Values from experiment

| formula | cell volume V, measured |
|---|---|
| CsV4Se8ClO24 (I4, Z = 2, 100 K, diffraction) | 1158 Å³, or 15.24 Å³ per atom |
| Rb3Tm2Cu4Br13 (Pn-3, Z = 2, diffraction) | 1336 Å³, or 30.37 Å³ per atom |
| Na3Sb (DO18, P63/mmc, 8 atoms per cell) | 237.7 Å³, or 29.72 Å³ per atom |
| PbSe (Fm-3m, Z = 4, powder X-ray diffraction) | 230.3 Å³, or 28.79 Å³ per atom |
| MgCe (CsCl type, Pm-3m, 2 atoms per cell) | 59.32 Å³, or 29.66 Å³ per atom |
| HfPd2Al (Fm-3m, 16 atoms per cell, polycrystal, powder X-ray diffraction) | 258.8 Å³, or 16.18 Å³ per atom |
| Tb2Ge2O7 (P41212, Z = 4, diffraction) | 586 Å³, or 13.32 Å³ per atom |
| NaAl11O17 (β-alumina, P63/mmc, 58 atoms per cell, composition Na2O·(8-11)Al2O3) | 609.7 Å³, or 10.51 Å³ per atom |
| Ba2Mo15Se19 (rhombohedral In2Mo15Se19 type, R-3c, hexagonal axes, 216 atoms per cell) | 4869 Å³, or 22.54 Å³ per atom |
| V2Pb3O8 (R-3m, hexagonal axes, Z = 3, diffraction) | 634.6 Å³, or 16.27 Å³ per atom |
| Zn3C6O8N8H10 (P21/c, 70 atoms per cell, 120 K, diffraction) | 717.5 Å³, or 10.25 Å³ per atom |
| MgNi2Sn (Fm-3m, Z = 4) | 221.4 Å³, or 13.84 Å³ per atom |
| CdY2Se4 (spinel, Fd-3m, Z = 8) | 1581 Å³, or 28.24 Å³ per atom |
| Na3As (AsNa3 type (hP8), P63/mmc, Z = 2) | 202.6 Å³, or 25.32 Å³ per atom |
| Fe2VSi (L2_1, Fm-3m, 16 atoms per cell) | 182.8 Å³, or 11.42 Å³ per atom |
| LiGaTe2 (chalcopyrite, I-42d, Z = 4, 300 K, powder XRD) | 470 Å³, or 29.37 Å³ per atom |
| EuLi2In2Ge2 (R-3m, hexagonal axes, Z = 3, single crystal, 200 K, single-crystal X-ray diffraction) | 439.1 Å³, or 20.91 Å³ per atom |
| Mg4Ta2O9 (P-3c1, 30 atoms per cell, single crystal, single-crystal X-ray diffraction) | 324 Å³, or 10.80 Å³ per atom |
| PdAsSe (P213, Z = 4) | 226.1 Å³, or 18.84 Å³ per atom |
| Cd5(PO4)3Cl (apatite, P63/m, 42 atoms per cell, single crystal) | 521.1 Å³, or 12.41 Å³ per atom |
| Li2SnH10O8 (P21/c, Z = 2, 100 K, diffraction) | 337.8 Å³, or 8.04 Å³ per atom |
| YbP3H6O6 (C2/m, Z = 4, 293 K, diffraction) | 820.4 Å³, or 12.82 Å³ per atom |
| RbI3 (Pnma, Z = 4, crystal structure determination) | 704.9 Å³, or 44.06 Å³ per atom |
| Hf5Sb3Ni (Hf5Sn3Cu type, P63/mcm, Z = 2) | 355 Å³, or 19.72 Å³ per atom |